Laboratory data

Sr (α, fcc, Fm-3m, 4 atoms per cell, 298 K) | experimental | volume of the unit cell 225.3 Å³
PrSI (SmSI type, R-3m, hexagonal axes, Z = 6) | experimental | volume of the unit cell 608 Å³
Gd (P63/mmc, 2 atoms per cell, diffraction) | experimental | volume of the unit cell 66.21 Å³
TiFe2 (P63/mmc, Z = 4) | experimental | volume of the unit cell 155.2 Å³
Co (β, fcc, Fm-3m, 4 atoms per cell, 298 K) | experimental | volume of the unit cell 44.81 Å³
LiPH4NO3F (P21/c, Z = 4, diffraction) | experimental | volume of the unit cell 396.1 Å³
KOsF6 (R-3, hexagonal axes, Z = 3, diffraction) | experimental | volume of the unit cell 363.4 Å³
Be3Fe4Si3SO12 (P-43n, Z = 2, 306 K, diffraction) | experimental | volume of the unit cell 558 Å³
AgGaSe2 (chalcopyrite, I-42d, 16 atoms per cell, 301 K, X-ray powder diffraction) | experimental | volume of the unit cell 390.7 Å³
MgSe (Fm-3m, Z = 4, powder, X-ray diffraction) | experimental | volume of the unit cell 163 Å³
MoO3 (Pnma, Z = 4, powder X-ray diffraction) | experimental | volume of the unit cell 202.9 Å³
Fe6W6C (Fd-3m, Z = 8) | experimental | volume of the unit cell 1307 Å³
Na (bcc, Im-3m, 2 atoms per cell, at low temperature) | experimental | volume of the unit cell 75.42 Å³
CrBrO (Pmmn, 6 atoms per cell, diffraction) | experimental | volume of the unit cell 104.4 Å³
NiPS (P213, Z = 4) | experimental | volume of the unit cell 170.4 Å³
Ag2Yb3 (U3Si2 type, P4/mbm, 10 atoms per cell, X-ray diffraction) | experimental | volume of the unit cell 284.9 Å³
K2ReH9 (P-62m, 36 atoms per cell, single crystal, X-ray diffraction) | experimental | volume of the unit cell 440.7 Å³
Cu2H3ClO3 (Pnma, Z = 4, diffraction) | experimental | volume of the unit cell 377.5 Å³
InP (zinc blende, F-43m, 8 atoms per cell, synchrotron powder XRD) | experimental | volume of the unit cell 202.1 Å³
LiCu2Ga (full Heusler, Cu2MnAl-type, Fm-3m, 16 atoms per cell, powder X-ray diffraction) | experimental | volume of the unit cell 201.4 Å³
DyInAu2 (Fm-3m, Z = 4, diffraction) | experimental | volume of the unit cell 326.4 Å³
UNi2Sn (Fm-3m, Z = 4, diffraction) | experimental | volume of the unit cell 272.7 Å³
C2H10BGa (P212121, Z = 4, single crystal, 220 K, single-crystal X-ray diffraction) | experimental | volume of the unit cell 562.7 Å³
Ti5AlSn2 (I4/mcm, 32 atoms per cell) | experimental | volume of the unit cell 583.3 Å³
V2PC (H-phase, P63/mmc, 8 atoms per cell) | experimental | volume of the unit cell 89.46 Å³
LiEu3SiCl3O4 (Pmna, Z = 4, diffraction) | experimental | volume of the unit cell 906.2 Å³
BaV2P2O10 (P21/c, 60 atoms per cell, diffraction) | experimental | volume of the unit cell 780.6 Å³
Ag3F8 (P21/c, Z = 2, diffraction) | experimental | volume of the unit cell 301.6 Å³
Ir (fcc, Fm-3m, 4 atoms per cell) | experimental | volume of the unit cell 55.87 Å³
C4H7O2 (P1, Z = 2, 296 K, diffraction) | experimental | volume of the unit cell 221.7 Å³
Lu2C3 (Pu2C3 type, I-43d, Z = 8, prepared at 70 kbar, 1300 C, X-ray diffraction) | experimental | volume of the unit cell 518.8 Å³
LiMn2O4 (spinel, Fd-3m, 56 atoms per cell, powder) | experimental | volume of the unit cell 550.7 Å³